DFT results

At the vdW-DF3-opt1 level, L12 TiAl3 (uniaxially strained by -0.5% along [110]) (remark: without LO-TO splitting) shows a maximum zone-center phonon frequency (no LO-TO splitting) of 352 cm⁻¹.
At the r2SCAN+rVV10 level, the barium lanthanum telluride BaLaTe4 (space group C2/m, monoclinic) (remark: without LO-TO splitting) shows a maximum zone-center phonon frequency (no LO-TO splitting) of 181 cm⁻¹.
According to r2SCAN meta-GGA, CaGeN2 (space group Pna21, orthorhombic) (remark: without LO-TO splitting) has a maximum zone-center phonon frequency (no LO-TO splitting) of 798 cm⁻¹.
At the r2SCAN meta-GGA level, SrCu5 (space group F-43m) (on the lattice of SrAu5) (remark: without LO-TO splitting) shows a maximum zone-center phonon frequency (no LO-TO splitting) of 114 cm⁻¹.
At the SevenNet-l3i5 (machine-learned potential) level, Hg5ZnSe5Te (space group Pmm2, orthorhombic) (remark: without LO-TO splitting) shows a maximum zone-center phonon frequency (no LO-TO splitting) of 175 cm⁻¹.
According to PBEsol+U, the europium iridium indium germanide EuIr4In2Ge4 (space group I-42m, tetragonal) (remark: without LO-TO splitting) has a maximum zone-center phonon frequency (no LO-TO splitting) of 304 cm⁻¹.
According to r2SCAN+rVV10, Bi2Sc2STe5 (space group R3m, rhombohedral) (remark: without LO-TO splitting) has a maximum zone-center phonon frequency (no LO-TO splitting) of 250 cm⁻¹.
At the r2SCAN meta-GGA level, the iron boride Fe2B (space group C2/m, monoclinic) (remark: without LO-TO splitting) shows a maximum zone-center phonon frequency (no LO-TO splitting) of 732 cm⁻¹.
According to r2SCAN meta-GGA, intermetallic ScV2Ga4 (space group I4/mmm, tetragonal) (remark: without LO-TO splitting) has a maximum zone-center phonon frequency (no LO-TO splitting) of 298 cm⁻¹.
At the DFT (PBEsol) level, the yttrium iron zinc carbide Y2FeZnC (space group P4/mmm, tetragonal) (uniaxially strained by +3.6% along [110]) (remark: without LO-TO splitting) shows a maximum zone-center phonon frequency (no LO-TO splitting) of 759 cm⁻¹.
At the MACE-MPA-0 (machine-learned potential) level, the lanthanum yttrium oxide La2YO3 (space group P-3m1, trigonal) (under biaxial strain of -1.2% in the (0001) plane) (remark: without LO-TO splitting) shows a maximum zone-center phonon frequency (no LO-TO splitting) of 347 cm⁻¹.
According to r2SCAN meta-GGA, the lanthanum yttrium oxide LaYO4 (space group P1, triclinic) (under biaxial strain of +3% in the (010) plane) (remark: without LO-TO splitting) has a maximum zone-center phonon frequency (no LO-TO splitting) of 843 cm⁻¹.
According to PET-OMAD-S (machine-learned potential), MgPtGa3 (space group I4mm) (remark: without LO-TO splitting) has a maximum zone-center phonon frequency (no LO-TO splitting) of 258 cm⁻¹.
According to r2SCAN meta-GGA, the lanthanum oxide La2O (space group P63mc, hexagonal) (remark: without LO-TO splitting) has a maximum zone-center phonon frequency (no LO-TO splitting) of 237 cm⁻¹.
At the r2SCAN meta-GGA level, the calcium gold arsenide CaAuAs (space group P-6m2, hexagonal) (uniaxially strained by +3% along [1-100]) (remark: without LO-TO splitting) shows a maximum zone-center phonon frequency (no LO-TO splitting) of 182 cm⁻¹.
At the DFT (PBEsol) level, Cr2O3 (space group R-3c) (remark: without LO-TO splitting) shows a maximum zone-center phonon frequency (no LO-TO splitting) of 644 cm⁻¹.
At the rVV10 level, the zirconium vanadium sulfide Zr3VS8 (space group R-3m, rhombohedral) (remark: without LO-TO splitting) shows a maximum zone-center phonon frequency (no LO-TO splitting) of 323 cm⁻¹.
According to MACE-MPA-0 (machine-learned potential), intermetallic RuNiAl2 (space group P4/mmm, tetragonal) (remark: without LO-TO splitting) has a maximum zone-center phonon frequency (no LO-TO splitting) of 375 cm⁻¹.
According to DFT (PBEsol), TiMnRhSn (space group F-43m) (remark: without LO-TO splitting) has a maximum zone-center phonon frequency (no LO-TO splitting) of 243 cm⁻¹.
At the MACE-MPA-0 (machine-learned potential) level, the tin lead selenide Sn4PbSe5 (space group I4/m, tetragonal) (pressure: 8 GPa) (remark: without LO-TO splitting) shows a maximum zone-center phonon frequency (no LO-TO splitting) of 158 cm⁻¹.
At the PET-OMat-S (machine-learned potential) level, CsCl-type RhIn (under biaxial strain of +0.8% in the (110) plane) (remark: without LO-TO splitting) shows a maximum zone-center phonon frequency (no LO-TO splitting) of 167 cm⁻¹.
According to r2SCANh, wolframite NiWO4 (remark: without LO-TO splitting) has a maximum zone-center phonon frequency (no LO-TO splitting) of 906 cm⁻¹. Measurements on NiWO4 (P2/c) find a highest zone-centre phonon of 890 cm⁻¹ (wolframite, monoclinic P2/c, powder, Raman spectroscopy).
According to DFT (PBEsol), the sodium lithium beryllium antimonide NaLiBe2Sb2 (space group P-3m1, trigonal) (remark: without LO-TO splitting) has a maximum zone-center phonon frequency (no LO-TO splitting) of 482 cm⁻¹.
According to r2SCAN meta-GGA, GaTlF6 (space group R-3) (remark: without LO-TO splitting) has a maximum zone-center phonon frequency (no LO-TO splitting) of 595 cm⁻¹.
At the r2SCAN meta-GGA level, the lutetium ruthenium phosphide LuRu2P2 (space group I4/mmm, tetragonal) (remark: without LO-TO splitting) shows a maximum zone-center phonon frequency (no LO-TO splitting) of 463 cm⁻¹.
According to r2SCAN meta-GGA, ScGaTeO6 (space group P-31c, trigonal) (remark: without LO-TO splitting) has a maximum zone-center phonon frequency (no LO-TO splitting) of 756 cm⁻¹.
According to r2SCAN meta-GGA, the lanthanum fluoride LaF3 (space group P-3c1, trigonal) (remark: without LO-TO splitting) has a maximum zone-center phonon frequency (no LO-TO splitting) of 435 cm⁻¹.
According to HSE06 hybrid DFT, Cd5Hg2S6Se (space group Imm2) (+2% uniaxial strain along [100], other dimensions held) (remark: without LO-TO splitting) has a maximum zone-center phonon frequency (no LO-TO splitting) of 282 cm⁻¹.
At the HISS level, the francium iron fluoride FrFeF6 (space group R-3, rhombohedral) (same cell size and shape as FrOsF6) (remark: without LO-TO splitting) shows a maximum zone-center phonon frequency (no LO-TO splitting) of 700 cm⁻¹.
At the rev-vdW-DF2 level, HfZrS4 (space group C2/c) (remark: without LO-TO splitting) shows a maximum zone-center phonon frequency (no LO-TO splitting) of 329 cm⁻¹.
At the PET-OMat-S (machine-learned potential) level, the manganese titanium selenide Mn2TiSe4 (space group Cm, monoclinic) (remark: without LO-TO splitting) shows a maximum zone-center phonon frequency (no LO-TO splitting) of 266 cm⁻¹.
According to r2SCAN meta-GGA, the iron germanide Fe3Ge2 (space group R-3m, rhombohedral) (remark: without LO-TO splitting) has a maximum zone-center phonon frequency (no LO-TO splitting) of 316 cm⁻¹.